Mg6ZnCoO8 (P4/mmm) by r2SCAN+U → largest sphere-integrated spin magnetic moment 2.58 μB
Cu1 Rh5 Si2 Y2 (P4/mbm) by r²SCAN → ΔH_f -0.85 eV per atom
O2 Sc1 (C2/m), +2.4% biaxial strain in (001), no Poisson relaxation by HSE12 (remark: doubtful: the k-points may have missed a band edge, or a crossing of bands) → average electron effective mass 1.36 m₀
Ca2LaBi5 (I4/mmm) by r2SCAN+rVV10 → lightness in the CIE L*a*b* color space 77, CIELAB red-green coordinate a* 5, CIE 1976 b* coordinate 2, CIELAB chroma C* 5
B1 Co3 Y1 Zn1 (P6/mmm) by r²SCAN → mean local plus induced spin moment per Co atom 0.73 μB
As1 Fe1 Li1 (P4/nmm) by r²SCAN (remark: without LO-TO splitting) → highest optical phonon frequency at Γ 331 cm⁻¹ [observed: highest zone-centre phonon 328 cm⁻¹ (tetragonal 111-type, single crystal, 300 K, polarised Raman scattering)]
Mo2S3Se (Pmc21), sheet, 3 layers by rVV10 → cleavage energy 0.50 J/m2
Ir1 Pd1 Pt1 Rh1 (R3m) by r²SCAN → density of states at the Fermi energy including spin-orbit interaction 1.22 per eV per atom